DFT results

IrCd5 [P-62m] by r²SCAN => volume 19.0 A^3/atom
vacancy-ordered double perovskite SnRb2Cl6 by SCAN => volume 28.7 A^3/atom; vs measured: volume = 28.94 Å³/atom (diffraction)
ScAlN2 [R3m] by PET-OMat-S+D3(BJ) (machine-learned potential) => volume 12.4 A^3/atom
rhombohedral barium erbium oxide (Ba3Er2O6) [R-3c] by HSE => volume 17.5 A^3/atom
iodargyrite (AgI) by GGA-PBEsol => volume 33.5 A^3/atom; vs measured: volume = 34.03 Å³/atom (diffraction)
2H-ZnS, +1.6% biaxial strain in the (0001) plane by GGA-PBEsol => volume 19.6 A^3/atom; vs measured: unstrained ZnS (P63mc): volume = 19.81 Å³/atom (diffraction)
hexagonal LaRh2Ga3 intermetallic [P6/mmm] by r²SCAN => volume 17.9 A^3/atom
orthorhombic manganese iridium phosphide (Mn10Ir16P3) [Cmmm] by r²SCAN => volume 13.7 A^3/atom
WC [Fm-3m], no spin by GGA-PBE => volume 10.5 A^3/atom; vs measured: WC (P-6m2): volume = 10.32 Å³/atom (diffraction)
hexagonal close-packed Y by DFT-LDA => volume 29.8 A^3/atom; vs measured: volume = 33.18 Å³/atom (diffraction)
cubic lanthanum nickel oxide (LaNiO3) [Pm-3m] by r²SCAN => volume 11.1 A^3/atom; vs measured: LaNiO3 (R-3c): volume = 11.25 Å³/atom (diffraction)
L11 PtCu [R-3m] by SevenNet-l3i5 (machine-learned potential) => volume 14.0 A^3/atom